First-principles data

Q: What does DFT (r2SCAN) give for Mg₃ZnO₄ (P4/mmm)?
A: The volume V at T = 300 K is 9.56 Å³ per atom, the mass density at 300 K is 4.39 g/cc, the bulk modulus without zero-point or thermal effects is 173 GPa, the volumetric elastic modulus at 0 K is 167 GPa, the volumetric elastic modulus at 300 K is 164 GPa and the Cp at 300 K is 156.8 J/(mol K).

Q: What does r²SCAN+DMFT at 600 K with a fixed double counting give for Y₆Ni₂Ag (Immm)?
A: The minimum of the magnetic-ion character at the VBM and at the CBM (DMFT, 0 if gapless or if the gap is set by a wide band) is 0.00 % and the electronic heat capacity coefficient by DMFT is 23.4 mJ/(mol K²).

Q: What does DFT (r2SCAN) give for HfCuSiP (P4/nmm)?
A: The E above hull is 35 meV per atom, the cohesive energy (E_coh) is 5.29 eV/atom, the total density of states (TDOS) at E_F is 0.14 per eV per atom, the unrenormalised electronic heat capacity coefficient is 1.36 mJ/(mol K²), the mass per unit volume is 8.39 g/cc and the formation enthalpy with spin-orbit coupling is -0.706 eV/atom.

Q: What does DFT (r2SCAN) give for PtIn₈O₈ (Fm-3m)?
A: The phonon entropy at 50 K is 41 J/(mol K), the phonon entropy at 100 K is 133 J/(mol K), the phonon entropy at 200 K is 303 J/(mol K), the phonon entropy at 298 K is 435 J/(mol K), the phonon entropy at 600 K is 706 J/(mol K) and the phonon entropy at 1000 K is 915 J/(mol K).

Q: What does r²SCAN+U give for FeGaTeO6 (P-31c)?
A: The constant-volume heat capacity at 50 K is 15.3 J/(mol K), the constant-volume heat capacity at 100 K is 53.1 J/(mol K), the constant-volume heat capacity at 200 K is 122.4 J/(mol K), the constant-volume heat capacity at 298 K is 162.9 J/(mol K), the constant-volume heat capacity at 600 K is 205.2 J/(mol K) and the constant-volume heat capacity at 1000 K is 216.9 J/(mol K).

Q: What does DFT (r2SCAN) give for TaNbAs₂P₂ (Cm)?
A: The wavenumber of the lowest-lying optical phonon at the Brillouin zone centre (negative if imaginary) is 144.3 cm^-1, the isotropically averaged linear thermal expansion coefficient (TEC) at 300 K is 6.137 ppm/K, the overall Grueneisen parameter (T = 300 K) is 1.276, the C_p(300 K) is 135.24 J/(mol K) and the absolute entropy at 298.15 K is 153.84 J/(mol K).

Task: estimate the PBEsol+DMFT result for ZrV₂Ga₄ (I4/mmm).
Answer: Sommerfeld parameter γ 5.460 mJ/(mol K²)

Task: estimate the DFT (r2SCAN) result for CaLa₃In₁₂ (P4/mmm).
Answer: E above hull 21 meV per atom, cohesive energy (E_coh) 3.21 eV/atom, total density of states (TDOS) at E_F 0.58 per eV per atom, unrenormalised electronic heat capacity coefficient 21.8 mJ/(mol K²) and mass per unit volume 7.11 g/cc

Task: estimate the DFT (r2SCAN) result for InGa₁₄Al (Amm2).
Answer: E above hull 141 meV per atom, cohesive energy (E_coh) 2.72 eV/atom, total density of states (TDOS) at E_F 0.35 per eV per atom, unrenormalised electronic heat capacity coefficient 13.4 mJ/(mol K²) and mass per unit volume 6.35 g/cc

Q: What does DFT (r2SCAN) give for Mg3InGa3 (C2/m)?
A: The E above hull is 114 meV per atom, the cohesive energy (E_coh) is 2.34 eV/atom, the total density of states (TDOS) at E_F is 0.37 per eV per atom, the unrenormalised electronic heat capacity coefficient is 6.02 mJ/(mol K²) and the mass per unit volume is 4.46 g/cc.

Q: What does r²SCAN+DMFT at 600 K with a fixed double counting give for V₈Mn₅Al₃ (R3m) (double counting: fixed, bands: r2scan, kelvin: 600)?
A: The minimum of the magnetic-ion character at the VBM and at the CBM (DMFT, 0 if gapless or if the gap is set by a wide band) is 0.00 % and the electronic heat capacity coefficient by DMFT is 80 mJ/(mol K²).

Q: What does DFT (r2SCAN) give for La₁₅YIn₄ (P4/mmm)?
A: The E above hull is 16 meV per atom, the cohesive energy (E_coh) is 3.93 eV/atom, the total density of states (TDOS) at E_F is 1.22 per eV per atom, the unrenormalised electronic heat capacity coefficient is 57.4 mJ/(mol K²) and the mass per unit volume is 6.50 g/cc.

Q: What does DFT (r2SCAN) give for SrHfP₂ (R3m)?
A: The E above hull is 79 meV per atom, the cohesive energy (E_coh) is 5.05 eV/atom, the total density of states (TDOS) at E_F is 0.11 per eV per atom, the unrenormalised electronic heat capacity coefficient is 1.00 mJ/(mol K²), the mass per unit volume is 5.92 g/cc and the formation enthalpy with spin-orbit coupling is -1.321 eV/atom.

Task: estimate the PBEsol+DMFT result for ε-cobalt (Co) (P4₁32) (biaxial ε_∥ = -3.6%, (001) plane).
Answer: Sommerfeld parameter γ 15.23 mJ/(mol K²)
Experiment gives unstrained Co (P63/mmc) a Sommerfeld coefficient of 4.73 mJ/(mol K²) (low-temperature specific heat).

Q: What does r²SCAN, harmonic give for ilmenite-type magnesium metagermanate (MgGeO3)?
A: The upper bound over lower bound of the lowest forbidden phonon frequency range (DFT-r2SCAN, 1 if there is none) is 1, the E_ZPE (r2SCAN) is 79.5 meV per atom and the harmonic vibrational entropy at 298 K from r2SCAN is 69.0 J/(mol K).
Experiment gives MgGeO3 (phase not stated) a standard entropy of 70.5 J/(mol K) (298 K).

Task: estimate the PBEsol+DMFT result for Cu3Au-type Ni₃In (+2.4% strain applied along the [001] axis).
Answer: Sommerfeld parameter γ 26.804 mJ/(mol K²)
Experimentally, Ni3In (P63/mmc) has a Sommerfeld coefficient of 51.6 mJ/(mol K²) (with the phonons' share taken from Ni₃Sn, at a low temperature, from the heat capacity, on a sintered polycrystal).

Task: estimate the PBEsol+DMFT result for cobalt monosilicide (CoSi) (Immm).
Answer: Sommerfeld parameter γ 4.502 mJ/(mol K²)
Experimentally, CoSi (P213) has a Sommerfeld coefficient of 1.3 mJ/(mol K²).

Q: What does DFT (r2SCAN) give for Mg₂PtSi (P6₃/mmc)?
A: The E above hull is 0.0 meV per atom, the cohesive energy (E_coh) is 4.11 eV/atom, the total density of states (TDOS) at E_F is 0.20 per eV per atom, the unrenormalised electronic heat capacity coefficient is 1.92 mJ/(mol K²), the mass per unit volume is 6.69 g/cc and the formation enthalpy with spin-orbit coupling is -0.657 eV/atom.

Task: estimate the DFT (r2SCAN) result for Rb₄K₃Au₃O₂ (Immm).
Answer: phonon entropy at 50 K 180 J/(mol K), phonon entropy at 100 K 331 J/(mol K), phonon entropy at 200 K 516 J/(mol K), phonon entropy at 298 K 630 J/(mol K), phonon entropy at 600 K 835 J/(mol K) and phonon entropy at 1000 K 988 J/(mol K)

Q: What does PET-OMat, harmonic, on a structure that the potential relaxed and DFT didn't give for FeZrF₇ (Fddd)?
A: The edge ratio ν_high/ν_low of the lowest-lying vibrational band gap predicted by an ML potential (1 for a gapless spectrum) is 1, the zero-point energy from a machine-learned potential is 52.5 meV per atom and the MLIP vibrational entropy S_vib at 298 K is 208.8 J/(mol K).

Q: What does DFT (r2SCAN) give for Ag₈Au (I4/mmm)?
A: The E above hull is 0.0 meV per atom, the cohesive energy (E_coh) is 2.96 eV/atom, the total density of states (TDOS) at E_F is 0.23 per eV per atom, the unrenormalised electronic heat capacity coefficient is 4.86 mJ/(mol K²), the mass per unit volume is 11.31 g/cc and the formation enthalpy with spin-orbit coupling is -0.029 eV/atom.

Task: estimate the DFT (r2SCAN) result for Zr2NiRuBi2 (I-42d).
Answer: constant-volume heat capacity at 50 K 46.2 J/(mol K), constant-volume heat capacity at 100 K 101.4 J/(mol K), constant-volume heat capacity at 200 K 134.4 J/(mol K), constant-volume heat capacity at 298 K 142.8 J/(mol K), constant-volume heat capacity at 600 K 147.6 J/(mol K) and constant-volume heat capacity at 1000 K 148.8 J/(mol K)

Task: estimate the DFT (r2SCAN) result for YNiSi₃ (I4mm).
Answer: E above hull 98 meV per atom, cohesive energy (E_coh) 5.17 eV/atom, total density of states (TDOS) at E_F 0.25 per eV per atom, unrenormalised electronic heat capacity coefficient 2.90 mJ/(mol K²) and mass per unit volume 4.91 g/cc

Task: estimate the DFT (r2SCAN) result for Cu₁₀Sn₃ in which aluminum replaces 2 of 6 tin atoms.
Answer: volume change relative to the constituent elements -6.41 %, enthalpy of formation from the elements -0.0523 eV/atom and decomposition energy (compound minus competing phases) 0.0258 eV/atom